DFT results

| Formula | Symmetry | Case | Method | Remark | Result | experiment |
|---|---|---|---|---|---|---|
| M-type LuTaO4 | C2/c | - | PBEsol, Reuss's bound at 300 K | - | BR (300 K, PBEsol) 162.7 GPa | - |
| ScAsO4 | Cmmm | - | GGA-PBE | - | density 4.66 g/cm^3; atomisation energy per atom 5.35 eV/atom | - |
| cubic AlCo3Mn4 | Im-3m | - | r²SCAN | - | incompressibility 169 GPa; shear modulus of elasticity 108 GPa; tensile modulus 267 GPa | - |
| cubic SrF2 | - | - | GGA-PBEsol | - | lattice constant a 5.768 angstrom; density 4.349 g/cm^3; mean nearest-neighbour (NN) spacing 2.497 angstrom | a = 5.8 Å (300 K), density 4.28 g/cm³ (single crystal) |
| triclinic KAuI4O12 | P1 | - | G0W0 with spin-orbit coupling | - | computed bandgap 4.09 eV | - |
| hexagonal AgLaSrBr6 | P-6 | temperature: 300 | Boltzmann equation in r2SCAN | - | r2SCAN Boltzmann-equation mean phonon linewidth relative to frequency at room temperature 9.1 % | - |
| TaO2F | Pnma | - | HSE | - | computed minimum direct band gap 4.63 eV | TaO2F (perovskite-type with empty A site, Pm-3m): band gap 4.1 eV (powder, diffuse reflectance) |
| orthorhombic HgK2Se2 | Ibam | - | r²SCAN | - | density 4.42 g/cm^3; energy above the convex hull of competing phases 15 meV atom⁻¹; atomisation energy per atom 2.44 eV/atom | - |
| orthorhombic MnLi2O3 | Fddd | - | r2SCAN+U | - | atomic volume 8.2 Å3/atom | MnLi2O3 (C2/m): volume 8.24 Å³/atom (diffraction) |
| tetragonal Zn2HgTe3 | I-4m2 | - | Stillinger-Weber (force field) | without LO-TO splitting | highest Γ-point phonon frequency 270 1/cm | - |
| Sc4Os7Si6 | Im-3m | - | r²SCAN | - | largest atom-resolved magnetic moment 0.13 Bohr magnetons; μ_0M_s 0.04 T; absolute spin polarisation at the Fermi level 14 % | - |
| rhombohedral SnTe | R-3m | at the lattice parameters of GeTe | WC | doubtful | mean density of states in a window of roughly ±0.2 eV centred on EF 0.112 states/eV per atom | - |